Simulation summary

Calculations on MgCdO2 [R-3m] with Boltzmann equation in r2SCAN yield a share of the lattice thermal conductivity that is tunnelling between modes at 300 K by the Boltzmann equation in r2SCAN of 3.80 %, a ratio of the best direction's lattice thermal conductivity to the worst's at 300 K by the Boltzmann equation in r2SCAN of 1.12, a lattice thermal conductivity in its worst direction at 300 K by the Boltzmann equation in r2SCAN of 8.10 W/(m K), a mean width of the phonons, as a share of their frequency, at 300 K by the Boltzmann equation in r2SCAN of 2.55 % and a mean lattice thermal conductivity at 300 K by the Boltzmann equation in r2SCAN of 8.73 W/(m K).
Calculations on In5GaP6 [C222] with r²SCAN yield a hole mass (harmonic mean over directions) of 0.180 m_e.
With r²SCAN, we obtain for Li3Mg(CO3)(PO4) [P21] an electron density of states mass of 1.5 m_e, an effective density of conduction states at 300 K of 4.7e+19 per cm³, a distance to the next conduction band of 0.08 eV, a hole mass of 7.8 m_e, a hole density of states mass of 13 m_e and an effective density of valence states at 300 K of 1.2e+21 per cm³.
With r2SCAN+U, we obtain for tetragonal FeBa2O3F [P4/nmm] (at 600 K) a median free path (heat carriers) of 10 nm, a median speed (heat carriers) of 2.3 km/s and a median lifetime (heat carriers) of 3.7 ps.
With r²SCAN, we obtain for orthorhombic GaNiNd [Pnma] an electrons per atom (filled shells, Ga 4p) of 2.3 and a band centre from the Fermi level (filled shells, Ga 4p) of -2.29 eV.
Calculations on perovskite-type Rh3YB [Pm-3m] with r²SCAN yield a formation energy of -0.8 eV/atom.
Calculations on orthorhombic Pt6CrW [Pmm2] with HSE12s yield a net magnetic moment of 0.0 μB/atom.
With r²SCAN, we obtain for tetragonal Ga3AgSr [I-4m2] an electrons per atom (filled shells, Ag 4d) of 9.7, a band centre from the Fermi level (filled shells, Ag 4d) of -5.20 eV, an electrons per atom (filled shells, Ga 4s) of 1.2, a band centre from the Fermi level (filled shells, Ga 4s) of -6.56 eV, an electrons per atom (filled shells, Ga 4p) of 2.5 and a band centre from the Fermi level (filled shells, Ga 4p) of -2.85 eV.
Calculations on hexagonal Al12BaO19 [P63mc] with HSE yield a calculated least direct gap of 6.72 eV.
Calculations on tetragonal Ga4Ag3MgSr2 [P-4m2] with r²SCAN yield an interband ε2 (3 eV) of 7.4 and an interband ε2 (5 eV) of 4.3.
With r²SCAN, we obtain for LaInAl3 [Imma] a resistivity times mean free path along worst axis of 26.2 ×10⁻¹⁶ Ω m².
Calculations on ZnO(0001) contacted by Y5Sn3 with r²SCAN yield an interface energy of -3.32 J/m².
With HSEsol, we obtain for gallium incorporated on the vanadium sublattice in quadruple perovskite V4Pd3CaO12 (1 in 8) a net spin moment of the cell of 6 μB and a largest spin moment on one atom of 0.863 μB.
Calculations on a-Mg0.8P0.2O1.3/InAs with r2SCAN with hybrid band edges (remark: a learned potential made the glass; this method failed its lab check) yield an electron barrier of 3.631 eV and a hole barrier of 3.005 eV.
With DFT-LDA, we obtain for tetragonal IrVCaGe2 [I-4m2] a formation energy of -0.5 eV/atom.
Calculations on an isolated sheet of monoclinic YHSe2 [P21/m] (2 layers) with rVV10 yield a cleavage energy of 0.3 J/m2.
With r²SCAN, we obtain for tetragonal CrW4V3 [P4/mmm] an absorption of a small sphere in water (400 to 700 nm) of 10 μm²/μm³ and an absorption of a small sphere in water (700 to 1350 nm) of 4.4 μm²/μm³.
Calculations on tetragonal ordered HfPtCuIn0.5Al0.5 [P-4m2] with r²SCAN yield a mean Bader charge (Hf) of 1.72 e, a mean Bader charge (Pt) of -2.20 e, a mean Bader charge (Cu) of -0.48 e, a mean Bader charge (In) of 0.29 e and a mean Bader charge (Al) of 1.64 e.
With r2SCAN+rVV10, we obtain for cubic AlP(110) covered by trigonal Sc2C(01-11) (remark: this method failed a lab check: work of separation) a work of separation of 1.88 J/m².
With r²SCAN, we obtain for tetragonal Ga5NiSc [P4/mmm] a formation energy of -0.5 eV/atom.
Calculations on tetragonal ZnMnS2 [P-4m2] (on the lattice of MnZnSe2) with HSE yield a largest spin moment on one atom of 4.366 μB.
Calculations on Bi3SbTe6 [P21/m] with r2SCAN+rVV10 yield an elastic constant (C46) of 5.0 GPa.
With r²SCAN, we obtain for Cu5Ge [C2/m] a states at the Fermi level per eV per atom of its element (Cu 3d) of 0.10, a states at the Fermi level per eV per atom of its element (Ge 4s) of 0.069 and a states at the Fermi level per eV per atom of its element (Ge 4p) of 0.47.
With r2SCAN+U, we obtain for monoclinic ZnNpF6·3H2O [C2/c] an electrons per atom (filled shells, O 2p) of 5.0, a band centre from the valence band top (filled shells, O 2p) of -4.27 eV, an electrons per atom (filled shells, H 1s) of 0.3, a band centre from the valence band top (filled shells, H 1s) of -7.31 eV, an electrons per atom (filled shells, F 2p) of 5.6 and a band centre from the valence band top (filled shells, F 2p) of -3.34 eV.
With r2SCAN+rVV10, we obtain for triclinic C14H20BClFeOSn [P-1] a mean Bader charge (Cl) of -0.70 e.
With r²SCAN, we obtain for CrAm6Si2S14 [P3] a site moments (Cr) of -2.62 μB.
When SnO2 (P42/mnm) is measured, the shear modulus is 98 GPa (polycrystal, 293 K), the Young's modulus is 263 GPa (298 K), the C11 is 261.7 GPa (cassiterite (rutile structure), 298 K), the C12 is 177.2 GPa (single crystal), the C13 is 155.5 GPa (cassiterite (rutile structure), 298 K) and the C33 is 449.6 GPa (cassiterite (rutile structure), 298 K). Calculations on rutile SnO2 with GGA-PBEsol yield a shear modulus (Hill average) of 87.77 GPa, a Young's modulus (Hill average) of 228.3 GPa, an elastic constant C11 of 228.7 GPa, an elastic constant C12 of 161.2 GPa, an elastic constant C13 of 142.8 GPa and an elastic constant C33 of 402.6 GPa.
Calculations on CB electrons in monoclinic WMg3O6 [P21/c] with r2SCAN with spin–orbit coupling yield a Seebeck coefficient at 300 K (doping 1e+18 per cm³) of -634 μV/K, a Seebeck coefficient at 300 K (doping 1e+19 per cm³) of -436 μV/K, a Seebeck coefficient at 300 K (doping 1e+20 per cm³) of -248 μV/K and a Seebeck coefficient at 300 K (doping 1e+21 per cm³) of -102 μV/K.
Calculations on hole transport in trigonal YF3 [P-3c1] with HSE06 with spin–orbit coupling yield a Seebeck coefficient at 300 K (doping 1e+18 per cm³) of 661 μV/K, a Seebeck coefficient at 300 K (doping 1e+19 per cm³) of 463 μV/K, a Seebeck coefficient at 300 K (doping 1e+20 per cm³) of 270 μV/K and a Seebeck coefficient at 300 K (doping 1e+21 per cm³) of 111 μV/K.
With r2SCAN+rVV10, we obtain for trigonal PbInBaH [P3m1] a nearest neighbours (In–H) of 1.92 Å, a nearest neighbours (Ba–H) of 2.81 Å and a nearest neighbours (In–Pb) of 2.91 Å.
With r2SCAN+rVV10, we obtain for monoclinic TbRb3Sb2Te6 [C2/m] a formation energy of -1.0 eV/atom.
With r²SCAN, we obtain for orthorhombic CrNdB4 [Pbam] a shear modulus of 189 GPa, a Young's modulus of 427 GPa, a Poisson ratio of 0.13, a density of 6.29 g/cm³, a hydrostatic bulk modulus of 191 GPa and a universal anisotropy index of 0.09.